[r2SCAN meta-GGA] tetragonal Ir2FeGa [P4/mmm], 193Ir Mössbauer spectrum: Ir isomer shift relative to Ir metal = -0.69 mm/s
[HSE06 hybrid DFT] orthorhombic Rb2MoS4 [Pnma]: theoretical bandgap = 2.29 eV
[RS-DDH] CaWO4 [I41/a], +1.5% biaxial strain in the (001) plane: theoretical direct band gap = 6.730 eV
[r2SCAN meta-GGA] tetragonal Fe8Pt [I4/mmm]: heat of formation = -0.11 eV atom⁻¹
[r2SCAN meta-GGA] rhombohedral Li6AuSn [R-3m]: electronic density of states N(EF) with SO coupling = 0.24 per eV per atom
[r²SCAN+rVV10] (2-1-15)-oriented trigonal InGeS3 surface [P-31m], top layer 0.5 S (out of InGeS3), then Ge0.5S1.5 (out of InGeS3), InGe0.5S1.5 (out of InGeS3), InGeS2.5 (out of InGeS3) and InGeS3, from the bulk band edges: conduction band minimum below the vacuum level = 5.46 eV
[r2SCAN meta-GGA] triclinic GdAl22O34 [P-1]: net spin moment = 0.00 μB/atom
[r²SCAN+rVV10] rhombohedral CuAlO2 (01-12) on a tetragonal CuInSe2 (110) substrate: interface separation energy = 0.760 J/m2, shortest nearest-neighbor distance across the interface = 2.29 Å, interface dipole Δ = -0.390 eV
[r²SCAN+rVV10] amorphous Sb47Ge15Te38 (remark: a learned potential made the glass; this method failed its lab check; its conductivities tend to be low): harmonic (Allen-Feldman) thermal conductivity at 600 K = 0.163 W/m·K
[r2SCAN meta-GGA] (211)-oriented cubic Ni2ZnGa surface [Fm-3m], non-spin-polarized: surface energy per unit area = 1.77 J/m2
[r2SCAN meta-GGA] cubic MnCo7 [Fm-3m]: modulus of elasticity in shear = 68 GPa
[PBEsol+DMFT] orthorhombic Co3Fe5 [Pmm2]: largest local d moment surviving at long times in the paramagnet = 1.767 μB, largest instantaneous d-shell magnetic moment = 2.387 μB, quasi-particle mass in units of the bare band mass = 3.177
[r2SCAN meta-GGA] tetragonal RbLaF4 [P4/mmm]: ΔE(VB1–VB2) = 0.13 eV
[DFT (PBEsol)] monoclinic Y2Co2CIn2 [C2/m], under 5 GPa pressure: DOS within ~0.2 eV of EF = 0.654 states/eV per atom
[r2SCAN meta-GGA] orthorhombic ZrFeSn2 [Cmmm]: mass density = 8.00 g cm⁻³, energy relative to the most stable decomposition products = 150 meV per atom, cohesion energy = 4.40 eV atom⁻¹, DOS at EF = 0.58 per eV per atom
[r²SCAN+rVV10] tetragonal SrCaZn2Bi4 [I4mm]: imaginary part of the dielectric constant due to interband transitions at 0.5 eV = 25, imaginary part of the dielectric constant due to interband transitions at 0.75 eV = 16, imaginary part of the dielectric constant due to interband transitions at 1 eV = 6.7, imaginary part of the dielectric constant due to interband transitions at 1.25 eV = 4.0, imaginary part of the dielectric constant due to interband transitions at 1.5 eV = 5.7, imaginary part of the dielectric constant due to interband transitions at 2 eV = 12
[r2SCAN meta-GGA] tetragonal Zn5In2S8 [I-4m2]: stiffness matrix element C11 = 106 GPa, stiffness matrix element C12 = 24.6 GPa, stiffness matrix element C13 = 48.2 GPa, stiffness matrix element C33 = 83.2 GPa, stiffness matrix element C44 = 40.0 GPa, stiffness matrix element C66 = 16.8 GPa
[r2SCAN meta-GGA] tetragonal Ca2IrZn7 [P-4m2]: stiffness matrix element C11 = 86.0 GPa, stiffness matrix element C12 = 67.1 GPa, stiffness matrix element C13 = 63.4 GPa, stiffness matrix element C33 = 120 GPa, stiffness matrix element C44 = 36.9 GPa, stiffness matrix element C66 = 32.3 GPa
[r2SCAN meta-GGA] orthorhombic Cu2In2O5 [Pna2_1]: net spin moment = 0.00 μB/atom
[r2SCAN meta-GGA] MgCN2 [R-3m]: electronic contribution to the dielectric constant = 3.22
[r2SCAN meta-GGA] orthorhombic Na3AgO2 [Ibam]: c-axis hole mass mh,c = 0.44 mₑ, mh* (∥ a) = 1.4 mₑ, hole eff. mass (b direction) = 3.5 mₑ
[rev-vdW-DF2] monoclinic Na2CdGe2S6 [Cc]: cell volume per atom = 24.1 Å3/atom; vs measured: volume 23.99 Å³/atom (296 K, diffraction)
[r²SCAN+rVV10] monoclinic La4Sb2AsS [P2/m]: per-atom electron population of the occupied La(5d) states = 2.0, per-atom electron population of the occupied La(4f) states = 0.2, occupied La 4f band center relative to the Fermi level = -1.97 eV, per-atom electron population of the occupied Sb(5s) states = 1.5, occupied Sb 5s band center relative to the Fermi level = -8.97 eV, per-atom electron population of the occupied Sb(5p) states = 3.7
[r²SCAN+rVV10] Sr6Bi3O2 [I4/mmm]: C_abs/V of a small sphere in water (400–700 nm) = 4.0 μm²/μm³, C_abs/V of a small sphere in water (700–1350 nm) = 10 μm²/μm³